1. orthorhombic LiAlB$_{14}$ in No. 74: r²SCAN+SOC intrinsic σ/τ at 900 K 0.0011 ×10¹⁸ per Ω m s
2. Zn3SeS2 in Imm2: DFT (r2SCAN) bulk modulus B$_{0}$ 74 GPa
3. hexagonal Mg$_{3}$Rh$_{2}$ZnIn$_{3}$ in No. 189: DFT (r2SCAN) ρλ product along the least favorable axis 15.4 ×10⁻¹⁶ Ω m²
4. tetragonal SrAg$_{2}$PbS$_{4}$ in No. 121: DFT (r2SCAN) lowest zone-center optical phonon frequency (negative if imaginary) 59.54 cm⁻¹
5. w-boron nitride in No. 186, boron-on-nitrogen antisite defect (BN): r²SCAN with HSE06 band edges N$_{unpaired}$ (q = +2) 0.00, N$_{unpaired}$ (q = +1) 1, N$_{unpaired}$ (q = 0) 0.00, N$_{unpaired}$ (q = -1) 1, N$_{unpaired}$ (q = -2) 0.00
6. triclinic C$_{14}$H$_{32}$N$_{6}$ in No. 2: DFT (r2SCAN) r2SCAN band gap before spin-orbit correction 4.24 eV
7. cubic Y$_{2}$Rh$_{6}$P in No. 225: DFT (r2SCAN) interband contribution to ε$_{2}$ at 3 eV 13, interband contribution to ε$_{2}$ at 5 eV 10
8. triclinic C$_{17}$H$_{17}$BrO$_{4}$ in No. 2: r²SCAN+rVV10 shifted to the HSE06 gap direct-transition absorption onset at α = 1 × 10⁴ cm⁻¹ 4.56 eV, calculated absorption onset relative to the band gap 0.35 eV, direct-transition absorption onset at α = 10 × 10⁴ cm⁻¹ 5.02 eV, direct contribution to the absorption coefficient at 589 nm 0.00 per μm, photovoltaic efficiency limit of a 0.5 μm film from direct optical transitions 0.0 %
9. monoclinic Y$_{2}$PtGe in No. 11: DFT (r2SCAN) total magnetic moment per atom 0.00 μB/atom
10. monoclinic Li$_{2}$HgSiSSe$_{3}$ in No. 8, Cm configuration, 50% heteroatomic pairs: PET-OMat-S (machine-learned potential) formation enthalpy -0.75 eV per atom
11. rhombohedral Hf$_{2}$PtAl$_{3}$ in No. 166: DFT (r2SCAN) formation enthalpy -0.82 eV per atom
12. KAgGeF6 in P312: DFT (r2SCAN) Bader partial charge averaged over K sites 0.93 e, Bader partial charge averaged over Ag sites 0.80 e, Bader partial charge averaged over Ge sites 2.79 e, Bader partial charge averaged over F sites -0.75 e
13. orthorhombic SrGa$_{2}$Te$_{4}$ in No. 66, holes in the valence band: r²SCAN+SOC (remark: The undoped crystal's own electrons and holes change the coefficient by 10 μV/K or more up to 10¹⁸ per cm³ at 600 K and up to 10¹⁹ at 900 K, and the second set's often at heavier doping and lower temperature too. Those values, of which some even have their sign reversed, hang on the gap, and on giving electrons and holes the same relaxation time. r2SCAN usually makes a gap too narrow. HSE06 gives these bands a gap of 0.85 eV) Seebeck coefficient (1e+18 cm⁻³ doping, 600 K) 491 μV/K, Seebeck coefficient (1e+19 cm⁻³ doping, 600 K) 409 μV/K, Seebeck coefficient (1e+20 cm⁻³ doping, 600 K) 224 μV/K, Seebeck coefficient (1e+21 cm⁻³ doping, 600 K) 85 μV/K
14. rhombohedral Sc$_{2}$Mg$_{3}$Ag$_{3}$ in No. 160: DFT (r2SCAN) average Bader volume of Sc 13.0 Å3, average Bader volume of Mg 8.7 Å3, average Bader volume of Ag 34.8 Å3
15. monoclinic GaS$_{2}$BrO$_{8}$ in No. 12: DFT (r2SCAN) effective mass of holes in a direction inclined at 4° to [101] 1.7 m_0, effective mass of holes in the b direction 3.8 m_0, effective mass of holes in a direction inclined at 7° to [10$\bar{1}$] 43 m_0
16. WNiPt3 in C2/c: DFT (r2SCAN) W 5d projected DOS at the Fermi level (states/eV per W atom) 0.93, Ni 3d projected DOS at the Fermi level (states/eV per Ni atom) 1.07, Pt 5d projected DOS at the Fermi level (states/eV per Pt atom) 0.50
17. FeMoO4 in P2/c, start: r²SCAN: spin-polarised G₀W₀@r²SCAN (with r²SCAN+U's spin-orbit coupling added) CBM spin splitting (G0W0+SOC, r²SCAN starting point) 0.00 eV, E(lowest empty d) − E$_{CBM}$ (G₀W₀/r²SCAN + SOC) 0.00 eV
18. orthorhombic KSrCrO$_{4}$ in No. 62: r²SCAN+U T$_{Curie}$ 3.8 K, mean-field critical temperature 5.2 K, Weiss temperature θ$_{W}$ 5.2 K, width of the magnon spectrum 6.0 meV, spin wave stiffness parameter D$_{sw}$ 12 meV Å², magnetic exchange stiffness (A$_{ex}$) 0.05 pJ/m
19. Pb in Pm-3n: MACE-MPA-0 (machine-learned potential) atomic volume 32.5 A^3/atom [experiment: Pb (Fm-3m): volume 30.33 Å³/atom (diffraction)]
20. tetragonal TmAu$_{2}$ in No. 139: HSEsol atomic volume 19.4 A^3/atom [experiment: volume 19.69 Å³/atom (diffraction)]
21. Cu₂HgSnTe₂Se₂ in Fmm2: r²SCAN+rVV10 electric field gradient V$_{zz}$ at Cu 0.81 ×10²¹ V/m², EFG asymmetry (Cu) 0.28, Cu NQCC (absolute value) 4.31 MHz, highest zero-field quadrupole resonance frequency of the Cu nuclei 2.18 MHz, electric field gradient V$_{zz}$ at Sn 2.75 ×10²¹ V/m², EFG asymmetry (Sn) 0.11
22. Ba2BiVO6 in Cmc21, holes: r²SCAN+SOC (remark: The holes are so heavy that they may hop rather than move in bands, which the calculation assumes) Seebeck coefficient (1e+18 cm⁻³ doping, 600 K) 748 μV/K, Seebeck coefficient (1e+19 cm⁻³ doping, 600 K) 549 μV/K, Seebeck coefficient (1e+20 cm⁻³ doping, 600 K) 350 μV/K, Seebeck coefficient (1e+21 cm⁻³ doping, 600 K) 146 μV/K
23. orthorhombic Sc$_{3}$BSe$_{6}$ in No. 36: DFT (r2SCAN) effective mass of electrons 0.94 m_0
24. V2Al in I4/mmm: DFT (r2SCAN) lattice constant a 3.113 Å, cell parameter along the c axis 8.689 Å, density 5.084 g/cc, mean NN distance 2.566 Å